When Ca3Lu4O9 [R3] is calculated with r²SCAN, the dNN(Lu–O) is 2.15 angstrom and the dNN(Ca–O) is 2.29 angstrom.

We ran PBEsol on AgScInAl [Pmmm] (+0.75% uniaxial strain along [010]) and found that its mean density of states in a window of roughly ±0.2 eV centred on EF is 0.528 states/eV per atom, its Fermi velocity averaged over the Fermi surface is 6.038 10⁵ m/s, its strain energy is 0.316 meV per atom and its longitudinal stress in uniaxial tension (+) or compression (−) is 0.787 GPa.

When CaLa2Rh4Sb3 [P-4m2, #115] is calculated with r²SCAN, the formation energy is -0.92 eV per atom.

We ran mBJ on CdI2-type CoBr2 (r2SCAN+U+rVV10 relaxed structure) and found that its theoretical energy gap is 3.22 eV. In the lab, CoBr2 (P-3m1) shows a band gap of 3.0 eV (film, 1 layer, scanning tunnelling spectroscopy).

When CsNaRhCl6 [P312] is calculated with HSE06, the theoretical smallest direct band-gap energy Eg,dir is 1.53 eV.

We ran r²SCAN+D3(BJ) on MoSSe [P3m1] and found that its frequency of the lowest Γ-point optical mode (negative values denote imaginary frequencies) is 18.95 cm-1.

We ran HSE06 + SOC on hole transport in Cu2MgSiS4 [Pmn2_1, #31] and found that its max. power factor/τ (T = 300 K) is 7.1 ×10¹⁰ W/(m K² s), its max. power factor/τ (T = 600 K) is 26 ×10¹⁰ W/(m K² s) and its max. power factor/τ (T = 900 K) is 42 ×10¹⁰ W/(m K² s).

We ran HSE06 on H in an interstitial position in Ba3SiO5 [I4/mcm, #140] and found that its transition level ε(+/-) measured from the VBM is 3.53 eV and its transition level ε(+/-) measured down from the CBM is 1.48 eV.